DFT results

Q: What does r²SCAN give for CsAlS2 (C2/c, no. 15)?
A: The r2SCAN high-frequency relative permittivity is 3.25.

Task: estimate the r²SCAN result for Er3CuSiS7 (P6_3, no. 173) (remark: without LO-TO splitting).
Answer: top zone-centre optical mode 559 cm⁻¹

Task: estimate the r2SCAN+rVV10 with independent particles and HSE06's gap result for RbKP3 (Fmmm, no. 69).
Answer: high-frequency dielectric constant ε∞ in the independent-particle approximation 6.09, spread in the absorption edge across light polarizations 0.43 eV and abs. coeff. (589 nm) 10.07 per μm

Task: estimate the vdW-DF-cx result for γ-TiAl (P4/mmm, no. 123) (external pressure of 10 GPa).
Answer: ρλ perpendicular to the c-axis 7.497 10⁻¹⁶ Ω m² and ρλ along the c-axis 9.880 10⁻¹⁶ Ω m²

Q: What does PET-OMAD, anharmonic (SCPH) (on a structure that the potential relaxed and DFT didn't) give for CoBe2 (I4/mmm, no. 139) (temperature: 300)?
A: The lowest static mode wavenumber in the superlattice at 300 K from SCPH using a machine-learned force field is 85 cm⁻¹, the SCPH static frequency of the lowest cell-doubling phonon at 300 K with an MLIP is 102 cm⁻¹, the anharmonicity metric σA (MLFF-based SCPH, T = 300 K) is 0.19, the F_vib(300 K, SCPH, MLIP) is 54.7 meV atom⁻¹ and the dynamical stabilization temperature (SCPH, machine-learned potential) is 0.0 K.

Task: estimate the GGA-PBEsol result for Au (Fm-3m) (+0.8% uniaxial strain along [001]).
Answer: mass density 19.23 g/cm³, mean distance to the closest neighbouring atom 2.876 Å, minimum distance from Au to its nearest neighbors 2.876 Å, longest Au bond length in the first coordination shell 2.893 Å and mean strain normal to the load axis -0.369 %
When unstrained Au (Fm-3m) is measured, the density is 19.3 g/cm³ (pure).

Q: What does r2SCAN+rVV10 give for PdOsAs2Se2 (P21)?
A: The mass density is 9.24 g/cm³, the energy above the lowest-energy combination of other phases is -14 meV atom⁻¹ and the cohesive energy Ec is 4.47 eV/atom.

Q: What does r²SCAN give for NaMn2SbTe (P4mm, no. 99)?
A: The ΔHf is -0.56 eV/atom.

Q: What does r²SCAN give for U3Pt3Ga8 (Imm2, no. 44)?
A: The mass density is 11.90 g/cm³, the energy above the lowest-energy combination of other phases is 25 meV atom⁻¹, the cohesive energy Ec is 4.66 eV/atom and the Fermi-level density of states is 0.27 per eV per atom.

Task: estimate the GGA-PBEsol result for Ta2MoB6 (R-3m, no. 166).
Answer: bulk modulus K 317 GPa

Q: What does GGA-PBEsol give for Ga2AlP3 (P3m1, no. 156)?
A: The bulk modulus K is 86 GPa.

Task: estimate the SevenNet-l3i5 (machine-learned potential) result for BaAl2ZrO6 (I-42m).
Answer: softest optical mode frequency at q = 0 (negative if unstable) -200.5 cm⁻¹

Task: estimate the GGA-PBEsol result for SrPd2P2 (I4/mmm, no. 139).
Answer: mean atomic volume 17.2 Å³ per atom
Experiment gives it a volume of 17.48 Å³/atom (diffraction).

Q: What does WC give for α-Mg3Sb2 (uniaxially strained by +2% along [11-20], zero transverse strain) (remark: doubtful: the gap is so narrow that the bands may be crossed or inverted)?
A: The calculated minimum direct energy gap is 0.917 eV.

Task: estimate the r²SCAN result for K3BaMgSn (P4/nmm, no. 129).
Answer: mean atomic volume 54.2 Å³ per atom

Q: What does r2SCAN+D4, averaged at 300 K give for YHS (P-6m2)?
A: The direction-averaged hole mass is 0.28 m_0.